Computed values

C₁₂H₁₂AgN₃O₃S (P-1) / r2SCAN+rVV10 / mean Bader charge (Ag): 0.58 e / mean Bader charge (C): 0.15 e / mean Bader charge (O): -0.58 e / mean Bader charge (N): -0.59 e / mean Bader charge (H): 0.09 e / mean Bader charge (S): 0.02 e
Au<sub>2</sub>Pt<sub>2</sub>La<sub>7</sub> (Imm2) / r²SCAN / energy of formation: -0.80 eV per atom
Bi<sub>2</sub>Te<sub>1.467</sub>Se<sub>1.533</sub> (R-3m), chemically disordered alloy / r2SCAN+rVV10 / mean nearest neighbour distances (Bi–Te): 3.12 Å / mean nearest neighbour distances (Bi–Se): 3.00 Å
RhCa<sub>2</sub> (I4/mmm) / PBEsol / density of states within about 0.2 eV of the Fermi level: 0.544 states/eV per atom / mean Fermi velocity: 5.627 10⁵ m/s / shear modulus (Hill average): 16.63 GPa / Young's modulus (Hill average): 42.65 GPa / elastic constant C11: 82.59 GPa / elastic constant C12: 21.68 GPa
Mg2MnSc2S6 (C2/m) / r²SCAN / energy of formation: -1.79 eV per atom
AlZn<sub>2</sub>Rh<sub>3</sub> (P-3m1) / r²SCAN / shear modulus: 99 GPa / Young's modulus: 255 GPa
TaLi<sub>3</sub>O<sub>4</sub> (C2/m), neutral missing O atom (V<sub>O</sub>) (next to 5 Li and 1 Ta), 48-atom supercell / r²SCAN (remark: doubtful) / calculated widest gap near the Fermi level: 2.683 eV / calculated gap between filled and empty levels: 0.357 eV [measured: undoped TaLi3O4 (alloy, Fm-3m): band gap = 4.65 eV]
Ti<sub>2</sub>Hf<sub>2</sub>Te<sub>5</sub>SSe<sub>2</sub> (P1) / rev-vdW-DF2 / mean distance from Te to its 3 nearest neighbours: 2.836 Å
PdLaGe<sub>3</sub> (P2/m) / r²SCAN / electrons per atom (filled shells, Ge 4s): 1.4 / band centre from the Fermi level (filled shells, Ge 4s): -8.65 eV / electrons per atom (filled shells, Ge 4p): 2.7 / band centre from the Fermi level (filled shells, Ge 4p): -3.13 eV
InY<sub>2</sub>RbSe<sub>4</sub> (P-6m2) / r2SCAN+rVV10 / bulk over shear modulus: 1.73 / longitudinal sound speed: 3.88 km/s / transverse sound speed: 2.21 km/s / mean sound speed: 2.46 km/s / Debye temperature: 238 K / minimum lattice thermal conductivity: 0.49 W/(m K)
orthorhombic perovskite InPrO<sub>3</sub>, Cl substituting for O (Cl<sub>O</sub>), 4c site (0.45, 0.25, 0.62), most favorable growth conditions for this defect / r2SCAN with HSE06 band edges / formation energy with Fermi level at valence band top (charge +1): -0.41 eV / formation energy with Fermi level at valence band top (charge 0): 3.78 eV
Cu<sub>2</sub>AgF<sub>6</sub> (C2/m) / r2SCAN+U / mean Bader charge (Ag): 1.30 e / mean Bader charge (Cu): 1.44 e / mean Bader charge (F): -0.70 e
TlPbF3 (Pm-3m) / HSE06 / calculated band gap: 2.33 eV
GaCa<sub>3</sub>As<sub>3</sub> (Pnma), T = 600 K / r²SCAN / frequency below which heat is carried in 100 nm grains (50%): 56 cm-1 / frequency below which heat is carried in 100 nm grains (90%): 131 cm-1
La3ZrN4 (Cmmm) / r²SCAN / electrons per atom (filled shells, La 5d): 1.5 / band centre from the Fermi level (filled shells, La 5d): -2.73 eV / electrons per atom (filled shells, La 4f): 0.2 / band centre from the Fermi level (filled shells, La 4f): -2.28 eV / electrons per atom (filled shells, Zr 4d): 2.1 / band centre from the Fermi level (filled shells, Zr 4d): -3.04 eV
HfZrO4 (Pc), Sc on Hf's site next to Ti on Hf's site, an ordered alloy / HSE06 (remark: the host may rearrange around Sc_Hf–Ti_Hf(+1)) / net spin moment (charge +1): 2 μB
cubic Sc<sub>2</sub>O<sub>3</sub> (Ia-3), F–N complex (F<sub>O</sub>–N<sub>O</sub>) / PBE0 / binding energy (positive if they attract) (F_O(+1) + N_O(+2) → F_O–N_O(+3)): -0.33 eV / binding energy (positive if they attract) (F_O(+1) + N_O(+1) → F_O–N_O(+2)): -0.09 eV / binding energy (positive if they attract) (F_O(+1) + N_O(0) → F_O–N_O(+1)): 0.10 eV / binding energy (positive if they attract) (F_O(+1) + N_O(-1) → F_O–N_O(0)): 0.34 eV / binding energy (positive if they attract) (F_O(0) + N_O(-1) → F_O–N_O(-1)): 0.05 eV / binding energy (positive if they attract) (F_O(-1) + N_O(-1) → F_O–N_O(-2)): -0.21 eV
Mn<sub>2</sub>ZnBaF<sub>8</sub> (P2/m) / r2SCAN+U shifted to the HSE06 gap / onset of direct absorption at 1 per μm: 5.98 eV / calculated onset above band gap: 1.24 eV / onset of direct absorption at 10 per μm: 7.66 eV / direct absorption at 589 nm: 0.00 per μm / efficiency of an ideal solar cell 0.5 μm thick by direct absorption: 0.0 %
half-Heusler PtYSb, As substituting for Sb (As<sub>Sb</sub>), in the growth environment that most promotes this defect / r2SCAN with HSE06 band edges / formation energy with Fermi level in mid gap: 0.40 eV
ZnCuRhMn (I-4m2) / r²SCAN / reflectance (450 nm): 61 % / reflectance (550 nm): 61 % / reflectance (633 nm): 65 % / reflectance (650 nm): 64 %
KAsF<sub>6</sub> (R-3m), Ge substituting for As (Ge<sub>As</sub>), in the growth environment that most promotes this defect / r2SCAN with HSE06 band edges (remark: further charges may be stable) / formation energy with Fermi level in mid gap: -0.02 eV
Tl2UPu2Se6 (C2/m) / r2SCAN+rVV10 / volume: 32.0 Å³ per atom
ZrHfP<sub>2</sub> (P-3m1) / r²SCAN / plasma frequency: 3.20 eV / rms Fermi velocity: 4.91 ×10⁵ m/s / resistivity times mean free path: 26.1 ×10⁻¹⁶ Ω m² / lowest plasma frequency: 2.38 eV / highest plasma frequency: 3.54 eV / resistivity times mean free path along best axis: 22.1 ×10⁻¹⁶ Ω m²
SrAgAs (P-62m), at 300 K / r²SCAN (remark: metallic, and in good metals electrons carry most of the heat; the lattice part leaves out scattering by electrons, so may be too high) / lattice thermal conductivity within one 100 nm grain (a): 0.70 W/(m K) / lattice thermal conductivity within one 100 nm grain (b): 0.70 W/(m K) / lattice thermal conductivity within one 100 nm grain (c): 1.0 W/(m K)
Na2PuBr5 (Cmcm) / r2SCAN+U / field gradient Vzz (Na): -0.145 ×10²¹ V/m² / field gradient's asymmetry (Na): 0.64 / quadrupole coupling size (Na): 0.365 MHz / highest NQR line (Na): 0.195 MHz
Au<sub>5</sub>V (P2/m), under biaxial strain of -0.75% in the (001) plane / PBEsol / volume: 16.6 Å³ per atom
α-PbO2-type MgF<sub>2</sub> / r²SCAN / net moment: 0.00 μB per atom
Cs3Sn4Cl12 (Im-3m) / r2SCAN+rVV10 / reflectance (450 nm): 21 % / reflectance (550 nm): 13 % / reflectance (633 nm): 10 % / reflectance (650 nm): 9 %
Ag<sub>2</sub>Se<sub>2</sub>O<sub>7</sub> (P-1) / r²SCAN / mean Bader charge (Ag): 0.80 e / mean Bader charge (Se): 2.86 e / mean Bader charge (O): -1.05 e
Au<sub>3</sub>V<sub>4</sub>Nb<sub>2</sub>C<sub>3</sub> (C2/c) / r²SCAN / energy of formation: -0.45 eV per atom
Rh4Si3Sb (Pm) / r²SCAN / interband ε2 (0.5 eV): 9.2 / interband ε2 (0.75 eV): 8.0 / interband ε2 (1 eV): 7.8 / interband ε2 (1.25 eV): 8.2 / interband ε2 (1.5 eV): 10 / interband ε2 (2 eV): 19
NiRh<sub>2</sub>Cs<sub>2</sub>S<sub>4</sub> (Fmmm), (110) face, 10.1 Å slab / PBEsol / net moment: 0.00 μB per atom